Q: What does r2SCAN give for Cu5Ga7La in Imm2?
A: The L* is 87, the color coordinate a* is -2, the CIELAB b* (+ yellow, − blue) is 4 and the C* is 4.

Q: What does r2SCAN give for Cu5Ge2Mg in P4/mmm?
A: The R at λ = 450 nm is 61 %, the R at λ = 550 nm is 60 %, the R at λ = 633 nm is 56 % and the R at λ = 650 nm is 55 %.

Q: What does r2SCAN give for a (10-10)-oriented MnPd5 surface in P-62m (terminated by 2 Pd, with MnPd beneath)?
A: The vacuum work function is 4.66 eV.

Q: What does r2SCAN give for Ru3B4 in R-3m?
A: The bulk modulus is 317 GPa.

Task: estimate the r2SCAN result for Bi6O12Te in R-3.
Answer: ωLO,max 682 cm-1

Task: estimate the PBEsol result for Hf2InW in P4/mmm.
Answer: lowest zone-center optical phonon frequency (negative if imaginary) 99.85 cm-1

Q: What does r2SCAN with HSE06 band edges give for As on the Ga site in As7Ga8P in F-43m (Wyckoff site 16e at 0.13, 0.13, 0.13, growth conditions giving the lowest defect formation energy) (remark: further charges may be stable)?
A: The formation energy (EF = Eg/2) is 1.48 eV.

Q: What does r2SCAN give for Au2ScZn in Fm-3m (remark: metallic, and in good metals electrons carry most of the heat)?
A: The ratio of bulk to shear moduli (K/G) is 5.43, the speed of sound (longitudinal) is 3.55 km/s, the transverse sound velocity is 1.37 km/s, the average sound speed v_avg is 1.55 km/s, the Debye characteristic temperature is 178 K and the minimal lattice thermal conductivity (k_min) is 0.52 W/m·K.

Q: What does r2SCAN+rVV10 give for Cl6HfSr in R-3?
A: The mh (∥ ab) is 8.5 m₀ and the mh* along c is 5.4 m₀.

Q: What does r2SCAN give for Ca2GeO10Si3 in P-1?
A: The computed energy band gap is 5.07 eV.

Q: What does r2SCAN give for Ba3N4O9Si6 in P3?
A: The static dielectric constant is 8.8.

Q: What does HSE06 give for a defect pair of Hf incorporated on the La sublattice and N incorporated on the O sublattice in hexagonal lanthanum(III) oxide (remark: the host may rearrange around N_O(+2))?
A: The pair binding energy for Hf_La^{1+} + N_O^{2+} -> (Hf_La-N_O)^{3+} (positive if bound) is 0.57 eV.

Q: What does r2SCAN give for Y2SiO4S in Pbcm?
A: The static dielectric constant is 15.8.

Task: estimate the r2SCAN+rVV10 result for monolayer WSe2 on Cr(110).
Answer: work per unit area to rigidly separate the interface 1.439 J/m^2, sheet-to-surface distance 2.351 Å, work function Φ of the contact 4.863 eV and vacuum-level shift ΔE_vac upon sheet adsorption -0.692 eV

Q: What does r2SCAN with spin–orbit coupling give for jalpaite Ag3CuS2?
A: The spin splitting ΔEVB is 0.00 meV, the valence-band spin-splitting coefficient α is 0.00 eV Å, the CB spin splitting is 0.00 meV and the SOC-induced spin-splitting parameter α (conduction band) is 0.00 eV Å.

Task: estimate the GW (G0W0 from r2SCAN) result for Al5C3N in P6_3mc.
Answer: computed energy band gap 1.98 eV
Experimentally, Al5C3N (alloy, P63/mmc) has a band gap of 2.2 eV.

Q: What does r2SCAN give for MgZnIn2 in P4/mmm?
A: The avg. Bader vol. (Mg) is 7.2 Å³, the avg. Bader vol. (Zn) is 21.7 Å³ and the avg. Bader vol. (In) is 27.9 Å³.

Q: What does r2SCAN+rVV10 shifted to the HSE06 gap give for Br2F2HgK2 in I4/mmm?
A: The n(E ⊥ c) at 589 nm is 1.72 and the RI at 589 nm (along c) is 1.91.

Task: estimate the r2SCAN result for Y3ZrPd12 in P4/mmm.
Answer: plasma energy 3.89 eV, Fermi velocity vF (rms) 6.33 ×10⁵ m/s, ρ0 × λ 22.2 ×10⁻¹⁶ Ω m², minimum unscreened plasma frequency 3.86 eV, Drude plasma energy (maximum over directions) 3.90 eV and resistivity–mean free path product along the best axis 20.5 ×10⁻¹⁶ Ω m²

Q: What does r2SCAN give for Co6Hf2Ta5 in R-3m?
A: The smallest cobalt–cobalt separation d_min is 2.42 Å, the shortest Ta–Co distance is 2.52 Å, the smallest tantalum–tantalum separation d_min is 2.70 Å and the shortest Hf–Co distance is 2.79 Å.

Q: What does r2SCAN+rVV10 give for Fr2I4Yb in I4/mmm?
A: The principal component of the electric field gradient at the francium site is -3.58 ×10²¹ V/m², the Fr-site field-gradient asymmetry parameter is 0.00, the principal component of the electric field gradient at the ytterbium site is -3.01 ×10²¹ V/m² and the Yb-site field-gradient asymmetry parameter is 0.00.

Q: What does r2SCAN give for Ba2NO3Ta in Immm?
A: The me* (DOS) is 1.1 m₀, the effective density of states in the conduction band at room temperature is 2.9e+19 cm^-3, the energy separation between the two lowest conduction bands is 0.98 eV, the hole mass is 0.41 m₀, the valence-band density-of-states effective mass is 1.4 m₀ and the NV (300 K) is 4e+19 cm^-3.

Task: estimate the r2SCAN+rVV10 result for Br6GePbSn in P4_2nm.
Answer: convex hull distance ΔE_hull 61 meV atom⁻¹, cohesive energy Ec 2.92 eV/atom, density 4.72 g/cm^3 and E_form (SOC) -0.719 eV/atom

Task: estimate the HSE06 result for O6RhSbSr2 in P2_1/c.
Answer: computed energy band gap 2.03 eV

Task: estimate the HSE06 result for I6RbSnTm in P312 (remark: 4f levels left out).
Answer: computed energy band gap 3.58 eV

Task: estimate the r2SCAN result for Sc2HfCo5B2 in P4/mbm.
Answer: magnetic moment per atom 0.03 μB/atom

Q: What does r2SCAN give for Ag2Sb2Y in Cmcm?
A: The 400–700 nm absorption cross section per volume of a sphere in water in the small-particle limit is 16 μm²/μm³ and the 700–1350 nm absorption cross section per volume of a sphere in water in the small-particle limit is 6.6 μm²/μm³.

Task: estimate the r2SCAN with HSE06 band edges result for Ho on Ca's site in Ca3ZrSi2O9 in P21/c (site 4e at 0.12 0.17 0.09, in the growth that favours it most) (remark: further charges may be stable).
Answer: formation energy (EF = Eg/2) -0.97 eV

Q: What does r2SCAN give for Al2HfRh in Cmcm?
A: The R at λ = 450 nm is 44 %, the R at λ = 550 nm is 52 %, the R at λ = 633 nm is 54 % and the R at λ = 650 nm is 55 %.

Task: estimate the r2SCAN with HSE06 band edges result for Lu on the Na site in LuMoNa2O8P in Ibca (at the chemical potential limit most favorable to the defect) (remark: further charges may be stable).
Answer: E_f(q = +2, EF = E_VBM) -6.74 eV, E_f(q = +1, EF = E_VBM) -2.46 eV and E_f(q = 0, EF = E_VBM) 2.38 eV

Task: estimate the optB86b-vdW result for AlCa2Ga3Zn4 in C222 (cell parameters taken from Ca2Zn4AlSn3).
Answer: density of electronic states g(E) within roughly 0.2 eV on either side of the Fermi level 0.408 states/eV per atom

Q: What does r2SCAN+rVV10 give for Br3GeLi in R3c?
A: The mh (∥ ab) is 0.74 m₀ and the mh* along c is 0.82 m₀.